Simulation summary

Crystal & Symmetry & System & experiment & Theory & Remark & Result \\
\hline
monoclinic LaBi$_{3}$Mn$_{4}$O$_{12}$ & Pm & - & - & r2SCAN+U & - & Curie temperature 209 K; mean-field estimate of the ordering temperature 303 K; Curie-Weiss temperature θ$_{CW}$ 303 K; bandwidth of the spin-wave dispersion 78 meV; spin stiffness D 93 meV Å²; exchange stiffness A 2.4 pJ/m \\
rhombohedral Sn$_{4}$BiSb$_{2}$ & R-3m & - & - & r2SCAN+rVV10 & - & perceptual lightness L* 95; CIE a* 0.00; b* coordinate in CIELAB colour space 0.00; CIELAB chroma 0.00 \\
tetragonal Nb$_{4}$Au & I4/m & - & - & DFT-HSE06 & - & calculated electronic band gap 0.00 eV \\
orthorhombic SrAgZn & Imm2 & - & - & DFT-r2SCAN & - & bulk modulus B$_{0}$ 40 GPa \\
hexagonal Y$_{4}$GeN$_{3}$ & P6$_{3}$/mmc & - & - & DFT-r2SCAN & - & EFG tensor eigenvalue V$_{zz}$ for Ge -24.6 ×10²¹ V/m²; asymmetry parameter η of the Ge EFG tensor 0.00; magnitude of C$_{Q}$(Ge) 117 MHz; Ge NQR frequency ν$_{NQR}$ (highest line) 19.4 MHz \\
trigonal AgZnGaF$_{6}$ & P-31c & - & - & r2SCAN shifted to the HSE06 gap & - & ordinary refractive index at 589 nm 1.51; refractive index at 589 nm for light polarized along c 1.50 \\
Sn2GeN & P63/mmc & - & - & DFT-r2SCAN & - & enthalpy of formation 0.53 eV atom⁻¹ \\
tetragonal HfTiIr$_{4}$Zn$_{2}$ & I4mm & - & - & DFT-r2SCAN & - & theoretical density 15.77 g cm⁻³; average distance from each atom to its closest neighbor 2.664 Å; unit cell dimension a 6.216 Å; unit-cell edge length c 12.28 Å \\
tetragonal K$_{2}$PtH$_{4}$ & P4$_{2}$/mnm & - & - & DFT-r2SCAN & - & E_above_hull 0.0 meV/atom; cohesive energy 2.88 eV atom⁻¹; theoretical density 3.64 g cm⁻³; formation energy per atom including spin-orbit coupling -0.483 eV atom⁻¹ \\
triclinic K$_{9}$Sm$_{3}$Si$_{12}$O$_{32}$F$_{2}$ & P-1 & - & - & DFT-r2SCAN & - & modulus of rigidity 32.0 GPa; elastic modulus (E) 80.5 GPa; transverse contraction ratio 0.26; theoretical density 3.14 g cm⁻³; bulk modulus −V(∂P/∂V) 54.9 GPa; universal anisotropic index 0.50 \\
orthorhombic Rb$_{2}$Au$_{3}$Tl & Pmma & conduction-band electrons & - & r2SCAN with spin–orbit coupling & The undoped crystal's own electrons and holes change the coefficient by 10 μV/K or more up to 10²⁰ per cm³ at 300 K, up to 10²⁰ at 600 K and up to 10²¹ at 900 K, and the second set's often at heavier doping and lower temperature too. Those values hang on the overlap, and on giving electrons and holes the same relaxation time. r2SCAN can close a real gap. HSE06 gives these bands no gap & S at carrier concentration 1e+18 cm⁻³ and T = 300 K 0 μV/K; S at carrier concentration 1e+19 cm⁻³ and T = 300 K 0 μV/K; S at carrier concentration 1e+20 cm⁻³ and T = 300 K -2 μV/K; S at carrier concentration 1e+21 cm⁻³ and T = 300 K -21 μV/K \\
monoclinic AlCrW$_{2}$O$_{8}$ & P2/c & - & - & r2SCAN+U & - & calculated electronic band gap 1.42 eV \\
orthorhombic LiIrB & Fddd & - & - & DFT-r2SCAN & - & second-order elastic constant C$_{44}$ 78.1 GPa; second-order elastic constant C$_{55}$ 70.0 GPa; second-order elastic constant C$_{66}$ 109 GPa \\
monoclinic Mo$_{2}$SeTe$_{3}$ & P2/m & free-standing 2D crystal, 4 ML & - & rVV10 & - & valence band maximum below the vacuum level 4.93 eV \\
monoclinic Ag2Mo2O7 & P21/c & - & - & r2SCAN shifted to the HSE06 gap & - & energy at which direct absorption first reaches 1 per micrometre 3.23 eV; calculated onset–gap separation (E$_{onset}$ − E$_{gap}$) 0.05 eV; energy at which direct absorption first reaches 10 per micrometre 3.41 eV; α$_{direct}$ at λ = 589 nm 0.00 per μm; maximum theoretical PV efficiency for a 0.5-micrometer-thick absorber (direct absorption only) 2.6 % \\
cubic CdTe (110) covered by tetragonal Pd$_{4}$Se (100) & - & - & - & r2SCAN+rVV10 & - & smallest cross-interface atomic separation 2.58 Å; interface dipole potential step ΔV 0.42 eV \\
NaCl-type BaSe & - & - & zone-centre LO phonon = 156 cm⁻¹ & HSE06+D3 & - & highest Γ-point phonon frequency including LO-TO splitting 181 cm^-1; ω$_{LO}$(Γ) 181 cm^-1 \\
monoclinic CsBaBi$_{2}$Nb$_{3}$O$_{12}$ & Cm & - & - & DFT-r2SCAN & - & calculated electronic band gap 0.79 eV \\
amorphous HfZrAlBaON (20.2 at.% Hf, 9.9 at.% Zr, 4.9 at.% Al, 3 at.% Ba, 44.6 at.% O and 17.3 at.% N) & - & - & - & r2SCAN+rVV10 & a learned potential made the glass; this method failed its lab check; its conductivities tend to be low & k$_{AF}$ (T = 100 K) 0.377 W/(m·K); k$_{AF}$ (T = 150 K) 0.518 W/(m·K); k$_{AF}$ (T = 200 K) 0.626 W/(m·K); k$_{AF}$ (T = 250 K) 0.705 W/(m·K); k$_{AF}$ (T = 400 K) 0.835 W/(m·K); k$_{AF}$ (T = 500 K) 0.876 W/(m·K) \\
monoclinic TlCu(SO$_{4}$)(OH) & P2$_{1}$/m & - & - & r2SCAN+rVV10 & - & magnetic moment 0.00 μB per atom \\
orthorhombic CoPd$_{2}$Ni$_{5}$ & Immm & - & - & PBEsol+DMFT & - & max. long-lived d moment (PM state) 1.398 μ_B; largest equal-time local magnetic moment of any d shell 1.802 μ_B; quasiparticle mass renormalization 2.805 \\
orthorhombic MgHfN$_{2}$ & Pnma & temperature: 600 K & - & DFT-r2SCAN & - & median v$_{g}$ of heat-carrying phonons along the direction of lowest κ 2.4 km s⁻¹; median lifetime of the phonons responsible for heat conduction along the hardest heat-flow direction 35 ps \\
orthorhombic SrO$_{2}$ & Pnma & substitutional fluorine on the oxygen site (F$_{\mathrm{O}}$), Wyckoff site 4c, atomic coordinates 0.37, 0.25, 0.57 & - & DD-RSH-CAM & further charges may be stable & E(-/0) - E$_{VBM}$ 2.42 eV; E$_{CBM}$ - E(-/0) 4.39 eV \\
hcp Rh & P6$_{3}$/mmc & - & - & DFT-PBEsol & - & density of states within about 0.2 eV of the Fermi energy 1.653 states/eV per atom \\
Co8Sn & I4/mmm & - & - & DFT-r2SCAN & - & Fermi-level density of states g(E$_{F}$) in the presence of SOC 0.56 per eV per atom \\
tetragonal ZnGeN$_{2}$ & I-42d & +0.5% biaxial strain parallel to (001) & unstrained ZnGeN2 (Pna21): volume = 11.40 Å³/atom (diffraction) & DFT-PBEsol & - & mean atomic volume 11.3 Å3/atom \\
TaTiGe2Si2 & C2 & - & - & OFR2 & doubtful: it includes the strain energy of another functional's geometry & enthalpy of formation -0.37 eV atom⁻¹ \\
tetragonal PbTiO$_{3}$ (100)/cubic CuI (110) & - & - & - & r2SCAN+rVV10 with HSE06 band edges & - & valence band offset (PbTiO$_{3}$ relative to CuI) -1.38 eV; conduction band offset (PbTiO$_{3}$ relative to CuI) -1.08 eV \\
orthorhombic Pd$_{2}$Ga & Pnma & - & - & DFT-r2SCAN & - & modulus of rigidity 47.9 GPa; elastic modulus (E) 131 GPa; transverse contraction ratio 0.37; theoretical density 10.7 g cm⁻³; bulk modulus −V(∂P/∂V) 163 GPa; universal anisotropic index 0.47 \\
In4NAs3 & R3m & -2.4% biaxial strain in the (0001) plane, other dimensions held & - & GFN1-xTB (tight binding) & - & energy difference ΔE with respect to the unstrained lattice 10.56 meV/atom; average in-plane normal stress (+ tensile, − compressive) -2.958 GPa \\
Ca4Ta2O9 & P-3c1 & at 600 K & - & DFT-r2SCAN & - & lattice thermal conductivity along the a axis 2.6 W/(m·K); lattice thermal conductivity along [010] 2.6 W/(m·K); κ$_{L}$ along c 2.7 W/(m·K) \\
tetragonal Fr$_{5}$AuO$_{2}$Te & P4/mmm & - & - & r2SCAN+rVV10 & - & mean atomic volume 40.1 Å3/atom \\